2H-AlN: theory against experiment

### Debye temperature
| source | value | notes |
|---|---|---|
| DFT (r2SCAN) | 967 K | calculated |
| hybrid DFT (HSE06) | 961 K | calculated |
| PET-MAD-S 1.6 (machine-learned potential) | 939.5 K | calculated |
| rSCAN | 969.9 K | calculated |
| PET-MAD-S 1.6+D3(BJ) (machine-learned potential) | 941.1 K | calculated |
| DFT-PBE | 924.8 K | calculated |
| PBEsol+D3 | 911.4 K | calculated |
| MACE-MPA-0 (machine-learned potential) | 871 K | calculated |
| r2SCAN+D3(BJ) | 963.6 K | calculated |
| PET-OMAD-S+D3(BJ) (machine-learned potential) | 911.2 K | calculated |
| CHGNet 0.3.0 (machine-learned potential) | 712 K | calculated |
| MEAM (force field) | 712.1 K | calculated |
| DFT-PBEsol | 917.3 K | calculated |
| DFT (LDA) | 929.8 K | calculated |
| measured | 1150 K | 298 K |
| measured | 950 K | wurtzite, 0 K, calorimetric |

### Heat capacity at 300 K
| source | value | notes |
|---|---|---|
| first-order quasi-harmonic phonons in HSE06 (with r2SCAN's k-mesh correction) | 30 J/(K mol AlN) | calculated |
| DFT (LDA) | 30.04 J/(K mol AlN) | calculated |
| PET-OMAD-S (machine-learned potential) | 30.8 J/(K mol AlN) | calculated |
| DFT (r2SCAN) | 29.74 J/(K mol AlN) | calculated |
| DFT-PBEsol | 30.6 J/(K mol AlN) | calculated |
| measured | 30.1 J/(mol K) | heat capacity, 298 K |

### Volume
| source | value | notes |
|---|---|---|
| DFT (r2SCAN) | 10.4 Å³/atom | calculated |
| DFT-PBEsol | 10.46 Å³/atom | calculated |
| MS2 | 10.46 Å³/atom | calculated |
| PBE+D4 | 10.38 Å³/atom | calculated |
| DFT-PBE | 10.65 Å³/atom | calculated |
| DFT (LDA) | 10.21 Å³/atom | calculated |
| HSE06+D3 | 10.13 Å³/atom | calculated |
| MS1 | 10.45 Å³/atom | calculated |
| PET-OMAD-S+D3(BJ) (machine-learned potential) | 10.28 Å³/atom | calculated |
| r2SCANh | 10.34 Å³/atom | calculated |
| RPBE | 10.75 Å³/atom | calculated |
| PBE0 | 10.37 Å³/atom | calculated |
| hybrid DFT (HSE06) | 10.37 Å³/atom | calculated |
| SCAN+rVV10 | 10.31 Å³/atom | calculated |
| measured | 10.43 Å³/atom | diffraction |